{"compound": "MgCoFe4O8", "space_group": "R3m", "method": "spin-polarised G0W0 from HSE06", "energy of the lowest unoccupied d state relative to the CBM (G0W0 on HSE06) [eV]": 0.00}
{"compound": "Rb3(N3)Cl2", "space_group": "C2/m, No. 12", "method": "DFT-r2SCAN", "dn_avg/dP [10⁻³ per GPa]": 32.47, "max. Brillouin FOM (n⁷p²/ρv) [10⁻⁹ m² s/kg]": 833.8}
{"compound": "GaAlN2", "space_group": "P3m1", "method": "DFT-PBEsol", "mean atomic volume [Å³ per atom]": 11}
{"compound": "CsY(TeO3)2", "space_group": "P-3, No. 147", "method": "r2SCAN+rVV10", "mean atomic volume [Å³ per atom]": 24}
{"compound": "SnZnSe2 (tin zinc selenide)", "system": "ultrathin sheet, two layers, parallel, Se over a hollow", "method": "PBE+D3(BJ)", "adhesion energy between the two layers [J/m^2]": 0.317}
{"compound": "Li3Al2GaO6 (lithium aluminum gallium oxide)", "space_group": "C2/m, No. 12", "system": "(010) surface, 8.5 Å film", "method": "DFT-r2SCAN", "E_vac − E_CBM [eV]": 2.2}
{"compound": "LiV2O5 (lithium vanadium oxide)", "space_group": "C2, No. 5", "method": "r2SCAN+U", "remark": "the magnetic order is undecided", "maximum atomic magnetic moment μ_max [μB]": 0.76, "saturation magnetic polarisation Js [T]": 0.12, "FM stabilisation energy against the most favourable competing order [meV per magnetic atom]": 0.0}
{"compound": "rock-salt ScN", "system": "at 2 GPa", "expt.": "ScN (Fm-3m) at ambient pressure: volume = 10.94 Å³/atom (diffraction)", "method": "PET-OMat-S (machine-learned potential)", "mean atomic volume [Å³ per atom]": 11}
{"compound": "tetragonal GeS2", "space_group": "I-42d, No. 122", "expt.": "volume = 22.88 Å³/atom (diffraction)", "method": "MS2", "mean atomic volume [Å³ per atom]": 24}
{"compound": "WHBr2", "space_group": "Cmcm, No. 63", "method": "r2SCAN+U+rVV10", "volumetric mass density [g/cm³]": 6.08, "energy relative to competing phases [meV/atom]": 140}
{"compound": "CdO", "space_group": "Fm-3m", "method": "DFT-PBE", "Hill shear modulus [GPa]": 44.98, "polycrystalline Young's modulus (Hill) [GPa]": 120.7, "C11 [GPa]": 183.9, "C12 [GPa]": 98.25, "C44 [GPa]": 46.49, "νH": 0.341}
{"compound": "perovskite KMgF3", "expt.": "bulk modulus = 71.2 GPa (cubic perovskite, high-pressure synchrotron powder x-ray diffraction)", "method": "DFT-PBE", "B0 [GPa]": 67}